## B2 LiAg, (110) plane strained biaxially by +1%
PET-OMat-S (machine-learned potential) results
lowest optical phonon at the zone centre (negative if imaginary): 291.0 cm⁻¹

## NbAl2Ir (P4/mmm, tetragonal)
DFT-r2SCAN results
lowest optical phonon at the zone centre (negative if imaginary): 105.8 cm⁻¹

## ice VIII (H2O)
DFT-r2SCAN results
formation energy: -1.03 eV/atom
experiment: H2O (ice, P63/mmc): formation enthalpy = -292.72 kJ/mol (298 K)

## Cu3VO4 (I-42m, tetragonal)
DFT-HSE06 results
calculated least direct gap: 2.01 eV
experiment: optical gap = 1.17 eV (roughly, at an unstated temperature, by diffuse reflectance, on a powder)

## Fr4CdP2 (R-3m, rhombohedral)
r2SCAN+rVV10 results
formation energy: -0.41 eV/atom

## Y2C, (11-20)-oriented slab, film thickness ~7 Å
DFT (LDA) results
work function: 2.96 eV

## zinc-blende Sn0.5Ge0.5
DFT-PBEsol results
Poisson's ratio (Hill average): 0.259
Vickers hardness (empirical estimate): 4.610 GPa
longitudinal speed of sound in a polycrystal: 4.101 km/s
transverse speed of sound in a polycrystal: 2.340 km/s
elastic Debye temperature: 253.5 K

## MgZrF6 (P-31c)
r2SCAN0 results
calculated band gap: 10.62 eV

## CsFe2P5O16 (Pc)
r2SCAN+U results
density: 3.20 g/cm³
energy above competing phases: -11 meV/atom

## ordered Mg0.5Zn0.5S0.5Se0.5 (P3m1, trigonal), 1.5 GPa
DFT (LDA) results
calculated band gap: 1.58 eV

## Li4MgAs2 (R3m, rhombohedral)
DFT-r2SCAN results
formation energy: -0.83 eV/atom

## PtTh2F2 (P-3m1, trigonal)
r2SCAN+rVV10 results
density: 11.15 g/cm³
energy above competing phases: 124 meV/atom
cohesive energy: 6.73 eV/atom
states at Fermi level: 0.45 per eV per atom

## LuCuS2 (P3m1, trigonal)
DFT-PBEsol results
lowest optical phonon at the zone centre (negative if imaginary): 87.15 cm⁻¹
mean lattice thermal conductivity at 300 K: 6.981 W/(m K)
lattice thermal conductivity across the c axis at 300 K: 7.765 W/(m K)
lattice thermal conductivity along the c axis at 300 K: 5.411 W/(m K)
mean lattice thermal conductivity at 300 K with a single isotope of each element: 7.007 W/(m K)

## WS2 (P6_3/mmc, hexagonal), free-standing 2D crystal, 3L
rev-vdW-DF2 results
cleavage energy: 0.43 J/m2

## InAlCl4 (I41/a), interstitial H
the study of a defect (r2SCAN+rVV10, against HSE06's band edges) results
defect's formation energy in mid-gap, under the growth that favours it: 1.71 eV

## tetragonal WSi2, neutral tungsten vacancy, W-rich chemical potentials, 27 atoms per supercell, biaxial ε_∥ = -2.4% in (001)
DFT-PBE results
formation energy: 2.85 eV

## LaIrIn5 (P4/mmm, tetragonal)
linear response in PBEsol results
electron-phonon coupling λ: 0.26

## Rb2Ca(TeO3)2 (R-3m, rhombohedral)
DFT-r2SCAN results
mean mass of the heavier carrier: 5.49 mₑ
ratio of the heavier carrier's mean mass to the lighter one's: 2.67

## KAg3S2 (C2/m)
DFT-HSE06 results
calculated least direct gap: 1.18 eV

## FeH2B2O5 (Cm, monoclinic)
r2SCAN+U results
density: 3.23 g/cm³
energy above competing phases: 0 meV/atom

## V4HO5 (C2, monoclinic)
DFT-HSE06 results
calculated band gap: 1.32 eV

## LuAgCdSe3 (Imm2, orthorhombic)
r2SCAN, of the electrons alone, at long wavelengths results
birefringence: 0.078
refractive index: 2.975

## chalcopyrite CuBS2
DFT-r2SCAN results
density: 4.09 g/cm³
energy above competing phases: -16 meV/atom
cohesive energy: 4.44 eV/atom

## HfTi3C2N2 (Pm), Nb substituting for Ti (site 3 of 3), 1 in 12
PET-OMat-S (machine-learned potential) results
substitution energy: 1.11 eV